According to r2SCAN+rVV10, Hf2VTe2 (I4/mmm) has an average volume per atom of 23 Å³/atom.
At the DFT (r2SCAN) level, Rh<sub>5</sub>Zr<sub>3</sub> (Cmmm) shows an average volume per atom of 16 Å³/atom.
According to PBE0, Ca<sub>2</sub>Hf<sub>3</sub>O<sub>8</sub> (C2/m) has an average volume per atom of 14 Å³/atom.
According to DFT (r2SCAN), thortveitite-type cobalt pyroarsenate (at 5 gigapascals) has an average volume per atom of 11 Å³/atom. In experiments on Co2As2O7 (P-1) at ambient pressure, the volume is 11.81 Å³/atom (295 K, diffraction).